DFT results

[r²SCAN+rVV10 with HSE06 band edges] ordered Hg0.5Cd0.5S (Pmn2_1), interstitial Cd, growth conditions most conducive to defect formation (remark: further charges may be stable): defect formation energy at the valence band maximum (q = +2) = -0.20 eV, defect formation energy at the valence band maximum (q = +1) = 1.01 eV, defect formation energy at the valence band maximum (q = 0) = 2.25 eV
[DFT-r2SCAN] LaCu3Zn (I4mm): zz component of the La electric-field-gradient tensor in its principal axis system = -2.06 ×10²¹ V/m², asymmetry parameter η of the La EFG tensor = 0.00, La NQCC (absolute value) = 10.2 MHz, La NQR frequency ν_NQR (highest line) = 2.20 MHz, zz component of the Zn electric-field-gradient tensor in its principal axis system = -0.01 ×10²¹ V/m²
[DFT-r2SCAN] Ti4MnCo (P4/mmm): Ti 3d PDOS at EF (states/eV/Ti atom) = 0.92, Mn 3d PDOS at EF (states/eV/Mn atom) = 0.62, Co 3d PDOS at EF (states/eV/Co atom) = 0.32
[DFT-r2SCAN] Sc4Rh3Pd (R-3m) (remark: metallic, and in good metals electrons carry most of the heat): bulk-to-shear modulus ratio = 5.01, longitudinal acoustic velocity = 4.96 km/s, transverse wave speed cT = 1.97 km/s, mean sound velocity vm = 2.23 km/s, ΘD = 259 K, κ_min = 0.75 W/(m·K)
[r²SCAN+U] Na2NiGaF7 (Imma): magnetic moment = 0.00 μ_B/atom
[DFT-r2SCAN] Y2S2Te (P-3m1): lowest optical phonon frequency at Γ (imaginary shown as negative) = 84.99 cm^-1
[DFT-r2SCAN] LaRu2P2 (I4/mmm): electron-phonon resistivity at 300 K = 44.0 micro-ohm cm [observed: resistivity 110 μΩ cm (in the basal plane, 300 K, as recorded in the Material Properties Open Database)]
[DFT-r2SCAN] Ni14CuGe (Amm2): zz component of the Cu electric-field-gradient tensor in its principal axis system = 3.58 ×10²¹ V/m², asymmetry parameter η of the Cu EFG tensor = 0.46, Cu NQCC (absolute value) = 19.0 MHz, Cu NQR frequency ν_NQR (highest line) = 9.85 MHz, zz component of the Ge electric-field-gradient tensor in its principal axis system = 2.26 ×10²¹ V/m², asymmetry parameter η of the Ge EFG tensor = 0.36
[r²SCAN+U] LaCr3Ti4O12 (Im-3): magnetic moment on the lanthanum atom = 0.04 μB, magnetic moment on the chromium atom = 3.10 μB, magnetic moment on the titanium atom = 0.23 μB
[DFT-PBEsol] TiNiGe (P-6m2), in the TiIrGe lattice (remark: doubtful): magnetic moment = 0.00 μ_B/atom
[DFT-r2SCAN] Hf3Fe2Ni (P4/mmm): elastic constant C11 = 271 GPa, elastic constant C12 = 97.4 GPa, elastic constant C13 = 95.6 GPa, elastic constant C33 = 265 GPa, elastic constant C44 = 56.8 GPa, elastic constant C66 = 57.3 GPa
[MS2] In3AuSb4 (P4/mmm): theoretical bandgap = 0.00 eV